First-principles data

L12 Pt$_{3}$In (space group Pm$\bar{3}$m), (111) in-plane biaxial strain of +1.6%, no out-of-plane cell relaxation by r²SCAN-L → DOS near E$_{F}$ (about ±0.2 eV) 0.821 states/eV per atom, mean Fermi speed 3.772 10⁵ m/s, E$_{strained}$ − E$_{unstrained}$ 10.44 meV atom⁻¹, mean in-plane stress σ$_{∥}$ (positive = tensile) 6.187 GPa
HfPt$_{2}$In (space group P4/mmm) by DFT-LDA → DOS near E$_{F}$ (about ±0.2 eV) 0.461 states/eV per atom, mean Fermi speed 5.233 10⁵ m/s
hexagonal Ti$_{5}$Si$_{3}$ by rev-vdW-DF2 → K$_{0}$ 143 GPa; vs lab value: bulk modulus = 140 GPa (single crystal, Hill average of elastic constants measured by resonance)
LaHg3Al (space group I4mm) by r2SCAN meta-GGA (remark: without LO-TO splitting) → ω$_{max}$(Γ) 295 cm^-1
amorphous As$_{26}$Ge$_{35}$Se$_{39}$ by r²SCAN with HSE06's shift (remark: a learned potential made the glass; this method failed a lab check: Tauc gap, between like materials) → calculated Tauc gap 0.968 eV
Y$_{3}$Si (space group Pm$\bar{3}$m) by AM05 → DOS near E$_{F}$ (about ±0.2 eV) 1.185 states/eV per atom, mean Fermi speed 3.394 10⁵ m/s
Mo$_{3}$O$_{8}$ (space group P2/c) by r²SCAN+U → formation energy per atom -1.90 eV per atom
B1 O3 Pu1 (space group No. 11) by r2SCAN meta-GGA → energy above the ground-state hull 32 meV atom⁻¹, cohesive energy 6.70 eV per atom, ρ 8.28 g cm⁻³, formation enthalpy with spin-orbit coupling -3.090 eV per atom
P63/mmc Sr(0001) on P42/m La2Pd2O5(110) by r²SCAN+rVV10 (remark: this method failed a lab check: work of separation) → W$_{sep}$ 3.09 J m⁻²
hcp Y (space group P6$_{3}$/mmc) by r2SCAN meta-GGA → linear strain along a (%) per 1% increase in volume 0.31, percent expansion of the c axis for 1% volume expansion 0.38
ordered TiGe$_{0.5}$Si$_{1.5}$ (space group Pmmn), neutral V$_{Si}$, 2b position, fractional coordinates (0.25, 0.75, 0.69), silicon-rich conditions by r2SCAN meta-GGA → E$_{f}$ (unrelaxed) 0.98 eV, total magnetic moment change ΔM 0.0 Bohr magnetons
YIn$_{3}$Se$_{6}$ (space group P2$_{1}$/m) by r²SCAN+rVV10 → energy above the ground-state hull 26 meV atom⁻¹, cohesive energy 3.88 eV per atom, ρ 6.11 g cm⁻³
C$_{18}$H$_{24}$CdN$_{10}$O$_{6}$ (space group P$\bar{1}$) by r²SCAN+rVV10 → energy above the ground-state hull 298 meV atom⁻¹, cohesive energy 4.59 eV per atom, ρ 1.81 g cm⁻³
Pr$_{2}$O$_{2}$S (space group P$\bar{3}$m1), calculated at 300 K by r2SCAN meta-GGA → median mean free path Λ of thermal energy carriers 76 nm, median velocity of the phonons responsible for heat conduction 2.8 km/s, median phonon scattering time for heat-carrying modes 25 ps
YMg$_{6}$Hf (space group Cmmm) by r2SCAN meta-GGA → ω$_{p}$ 3.33 eV, r.m.s. Fermi speed 4.87 ×10⁵ m/s, ρ·λ 23.4 ×10⁻¹⁶ Ω m², minimum plasma frequency 3.10 eV, largest intraband plasma frequency 3.58 eV, resistivity scaling figure of merit ρλ for the best axis 22.4 ×10⁻¹⁶ Ω m²
phenakite-type Li$_{2}$BeF$_{4}$ by r2SCAN meta-GGA → Li root mean square displacement (1D RMSD) at 298 K 0.127 Å, Be root mean square displacement (1D RMSD) at 298 K 0.108 Å, F root mean square displacement (1D RMSD) at 298 K 0.128 Å
Ca$_{2}$Co$_{2}$Sn$_{2}$C (space group C2/m) by r2SCAN meta-GGA → rigidity modulus 35.8 GPa, Young's modulus 92.0 GPa, Poisson coefficient 0.29, ρ 5.46 g cm⁻³, bulk modulus of elasticity 70.9 GPa, universal anisotropy index A^U 0.34
K$_{5}$AuO$_{2}$Se (space group P4/mmm) by PBEsol+D3 → calculated band gap 1.51 eV
Ba$_{2}$MgGa$_{2}$P$_{4}$ (space group C2/m), Ga$_{Mg}$, at the defect's most favorable μ limit by r²SCAN with HSE06 band edges → ΔE$_{f}$(q = +1) with the Fermi energy at the VBM 0.18 eV, ΔE$_{f}$(q = 0) with the Fermi energy at the VBM 1.09 eV, ΔE$_{f}$(q = -1) with the Fermi energy at the VBM 2.46 eV
Ag$_{2}$Mn$_{3}$O$_{8}$ (space group C2/m) by r²SCAN+U → N(E$_{F}$) 0.21 per eV per atom
Th(CO$_{3}$)(OH)$_{2}$ (space group P2$_{1}$) by r²SCAN+rVV10 → V/N 9.5 Å³ per atom
CsCl-type CaTl by r2SCAN meta-GGA → Ca 3d partial density of states at the Fermi level per eV per Ca atom 0.30, Tl 6s partial density of states at the Fermi level per eV per Tl atom 0.044, Tl 6p partial density of states at the Fermi level per eV per Tl atom 0.51
SrCF (space group C2/m) by r²SCAN shifted to the HSE06 gap → photon energy at which the direct absorption coefficient reaches 1 μm⁻¹ 5.66 eV, calculated absorption onset energy minus bandgap 0.65 eV, photon energy at which the direct absorption coefficient reaches 10 μm⁻¹ 5.75 eV, absorption coefficient at 589 nm from direct transitions 0.00 per μm, maximum theoretical PV efficiency for a 0.5-micrometer-thick absorber (direct absorption only) 0.0 %
NaCaHO (space group Pm) by r2SCAN meta-GGA → V/N 13.8 Å³ per atom
Li$_{7}$Sn$_{3}$ (space group P2$_{1}$/m) by r2SCAN meta-GGA → Li–Li nearest-neighbor distance 2.78 Å, nearest-neighbour Li–Sn distance 2.80 Å
ordered Hg$_{0.5}$Zn$_{0.5}$Se (space group Pmn2$_{1}$), holes in the valence band by r²SCAN + SOC (remark: The undoped crystal's own electrons and holes change the coefficient by 10 μV/K or more up to 10¹⁸ per cm³ at 600 K and up to 10¹⁹ at 900 K, and the second set's often at heavier doping and lower temperature too. Those values, of which some even have their sign reversed, hang on the gap, and on giving electrons and holes the same relaxation time. r2SCAN usually makes a gap too narrow. HSE06 gives these bands a gap of 0.81 eV) → maximum PF/τ at 300 K 4.1 ×10¹⁰ W/(m K² s), maximum PF/τ at 600 K 11 ×10¹⁰ W/(m K² s), maximum PF/τ at 900 K 22 ×10¹⁰ W/(m K² s)
SrYGa$_{4}$ (space group I$\bar{4}$m2) by r2SCAN meta-GGA → softest optical mode frequency at q = 0 (negative if unstable) 61.59 cm^-1
NiPd$_{5}$Al$_{2}$ (space group Pbam) by r2SCAN meta-GGA → nearest-neighbour Ni–Pd distance 2.54 Å, nearest-neighbour Pd–Al distance 2.58 Å
C$_{17}$H$_{17}$BrClNO$_{3}$ (space group P$\bar{1}$) by r²SCAN+rVV10 → principal component of the electric field gradient at the nitrogen site -10.2 ×10²¹ V/m², electric field gradient asymmetry η at the nitrogen nucleus 0.24, absolute value of the nuclear quadrupole coupling constant of nitrogen 5.02 MHz, maximum nitrogen nuclear quadrupole resonance (NQR) frequency 4.07 MHz, principal component of the electric field gradient at the bromine site 73.8 ×10²¹ V/m², electric field gradient asymmetry η at the bromine nucleus 0.08
Ca$_{6}$Co(CN$_{2}$)$_{2}$N$_{3}$ (space group P2$_{1}$2$_{1}$2) by r2SCAN meta-GGA → K$_{0}$ 62 GPa
Fm-3m TaN(100) on I41md NbP(001) by r²SCAN+rVV10 → shortest distance across the interface 2.15 Å
YSi$_{3}$O (space group P$\bar{3}$m1) by HSE06 hybrid DFT → calculated min. direct gap 1.97 eV